RhBr₃ (C2/m) by r2SCAN meta-GGA -> computed smallest valence-to-conduction band gap at the same k-point 1.695 eV
rutile SnO2 (P42/mnm), -3% uniaxial strain along [001], other dimensions held by GGA-PBEsol -> computed smallest valence-to-conduction band gap at the same k-point 1.326 eV; vs lab value: unstrained SnO2 (P42/mnm): band gap = 3.54 eV
C₇H₆Cl₄N₂O₂ (Cc), at p = 4 GPa by DFT-LDA -> computed smallest valence-to-conduction band gap at the same k-point 2.550 eV
GaSc₇N₈ (I4/mmm) by WC (remark: doubtful: the gap is so narrow that the bands may be crossed or inverted) -> computed smallest valence-to-conduction band gap at the same k-point 0.098 eV
KAlO2 (P63/mmc) by DD-r2SCANH -> computed smallest valence-to-conduction band gap at the same k-point 8.104 eV
alpha-Bi₂Te₃, uniaxial strain ∥ [0001]: +1.6% by HISS -> computed smallest valence-to-conduction band gap at the same k-point 1.074 eV, reciprocal of the direction-averaged inverse hole effective mass 0.211 m_0; vs lab value: unstrained Bi2Te3 (R-3m): smallest direct gap = 0.18 eV, hole mass = 0.2 m_e (300 K)
cubic BaZrO3 (Pm-3m), -2% biaxial strain in the (110) plane by HISS -> computed smallest valence-to-conduction band gap at the same k-point 5.689 eV, reciprocal of the direction-averaged inverse hole effective mass 1.183 m_0; vs lab value: unstrained BaZrO3 (cubic perovskite, Pm-3m): smallest direct gap = 5.3 eV (Gamma-Gamma)
Ga₃Al₃InP₄Sb₃ (Cm), (001) biaxial strain, ε = -3% by DSH -> computed smallest valence-to-conduction band gap at the same k-point 0.851 eV
Ca₂SrBaP₂O (I4mm) by r2SCAN meta-GGA -> computed smallest valence-to-conduction band gap at the same k-point 1.139 eV
anti-Ruddlesden-Popper Ca4Sb2O (I4/mmm) by r2SCAN0 -> computed smallest valence-to-conduction band gap at the same k-point 2.844 eV
IrCoV₂Si₂ (P4̄m2) by B1WC -> computed smallest valence-to-conduction band gap at the same k-point 1.329 eV
PbCaBa (Pnma) by HSE06 hybrid DFT -> computed smallest valence-to-conduction band gap at the same k-point 0.684 eV
alpha-Li₂O, uniaxial strain ∥ [110]: +0.8% by PBE0 -> computed smallest valence-to-conduction band gap at the same k-point 7.833 eV
AgZnGaTe3 (Cm), (010) surface, 10.8 Å film by r2SCAN meta-GGA -> computed smallest valence-to-conduction band gap at the same k-point 1.626 eV
Ca₂SF₂ (P3̄m1), shear strain of +4.5% between the [0001] and [11̄00] directions by DFT-LDA -> computed smallest valence-to-conduction band gap at the same k-point 3.370 eV
monoclinic Cu₂SiS₃, at p = 10 GPa by HSE06 hybrid DFT -> computed smallest valence-to-conduction band gap at the same k-point 2.717 eV, reciprocal of the direction-averaged inverse hole effective mass 0.685 m_0; vs lab value: Cu2SiS3 (Cc) at ambient pressure: band gap = 2.56 eV (powder)
C₄H₁₀Se (P1), (010) biaxial strain, ε = +0.5% by HSE06+D3 -> computed smallest valence-to-conduction band gap at the same k-point 4.819 eV, reciprocal of the direction-averaged inverse hole effective mass 3.894 m_0, elastic strain energy 0.070 meV per atom, average in-plane stress (tensile positive) 0.009 GPa
In₅As₄Sb (R3m) by r2SCAN0 -> computed smallest valence-to-conduction band gap at the same k-point 0.686 eV
AlSiP (P3m1), (0001) biaxial strain, ε = -4.5% by LMBJ -> computed smallest valence-to-conduction band gap at the same k-point 2.590 eV
BaCa₂I₆ (P3̄1m), at p = 1 GPa by DFT-LDA -> computed smallest valence-to-conduction band gap at the same k-point 3.527 eV
Ga₂Ag₂TeS₃ (C2) by HSE06 hybrid DFT -> computed smallest valence-to-conduction band gap at the same k-point 1.914 eV
YBS₃ (C2/m), (001) biaxial strain, ε = +2.25% by DD-RSH-CAM -> computed smallest valence-to-conduction band gap at the same k-point 2.730 eV
CaLiRbTe₂ (I4̄m2) by PBEsol+D3(BJ) -> computed smallest valence-to-conduction band gap at the same k-point 2.548 eV
BiIr₂Zr₂Sb (P4̄m2) by optB88-vdW -> computed smallest valence-to-conduction band gap at the same k-point 0.696 eV
CsCl₂ (C2/m), keeping the CsBr₂ lattice by evGW0@r2SCAN -> computed smallest valence-to-conduction band gap at the same k-point 5.988 eV
C₅H₄N₂O₃S₂ (P1̄), at p = 2 GPa by HSEsol -> computed smallest valence-to-conduction band gap at the same k-point 3.205 eV
SrGeP2O8 (C2/m) by DFT-LDA -> computed smallest valence-to-conduction band gap at the same k-point 4.175 eV
W₂BiCuO₈ (P1) by HSE06 hybrid DFT -> computed smallest valence-to-conduction band gap at the same k-point 2.373 eV; vs lab value: smallest direct gap = 1.91 eV (powder, UV-visible absorption)
AlGa₃Sb₄ (Amm2), uniaxial ε_[001] = +2.4%, ε_⊥ = 0 by HSEsol -> computed smallest valence-to-conduction band gap at the same k-point 0.814 eV, elastic strain energy 4.604 meV per atom, uniaxial stress (tension positive) 2.155 GPa
HfSi₂C₃ (P3m1) by r2SCAN meta-GGA -> computed smallest valence-to-conduction band gap at the same k-point 1.409 eV
PbMgC₄N₄S₄ (I4̄), keeping the MgHgC₄N₄S₄ lattice by HSE06 hybrid DFT -> computed smallest valence-to-conduction band gap at the same k-point 3.388 eV
HgSO₄ (Pmn2₁) by DD-r2SCANH -> computed smallest valence-to-conduction band gap at the same k-point 5.147 eV